Calculated properties

## La-Pd-Ag compound La6PdAg5 (Cmmm)
r2SCAN meta-GGA results
average volume per atom: 27.2 A^3/atom

## CdSrMgMoO6 (F-43m)
r2SCAN meta-GGA results
average volume per atom: 12.0 A^3/atom

## ZrPdCuIn (P42/mmc)
r2SCAN meta-GGA results
average volume per atom: 17.2 A^3/atom

## CoBr2·4H2O (P21/c)
r2SCAN+U+rVV10 results
average volume per atom: 11.3 A^3/atom

## WSTe (R3m), at 3 GPa
r2SCAN+rVV10 results
average volume per atom: 20.4 A^3/atom

## NaCl-type PaC, spin-unpolarized
r2SCAN meta-GGA results
average volume per atom: 16.4 A^3/atom

## Pt5Sn (P-1)
PET-OMAD-S (machine-learned potential) results
average volume per atom: 15.7 A^3/atom

## Sn4GeTe5 (R-3m)
PET-OMat-S (machine-learned potential) results
average volume per atom: 31.6 A^3/atom

## SrPt(SO4)2 (C2/m)
r2SCAN meta-GGA results
average volume per atom: 14.5 A^3/atom

## praseodymium boride PrB6 (Pm-3m)
PBE0 results
average volume per atom: 10.1 A^3/atom
lab value: volume 10.00 Å³/atom (diffraction)

## WSiO5 (Cc)
r2SCAN meta-GGA results
average volume per atom: 12.7 A^3/atom

## In6PAs5 (C222), biaxially strained by +1% in the (100) plane
GGA-PBEsol results
average volume per atom: 27.8 A^3/atom

## Ba3Si6O9N4 (P3)
r2SCAN meta-GGA results
average volume per atom: 14.1 A^3/atom

## BaAg2SnTe3S (P1)
r2SCAN+rVV10 results
average volume per atom: 31.3 A^3/atom

## zirconium nitride Zr2N (P42/mnm)
rev-vdW-DF2 results
average volume per atom: 16.0 A^3/atom

## Co2Ni5Pd4 (C2/m)
r2SCAN meta-GGA results
average volume per atom: 12.3 A^3/atom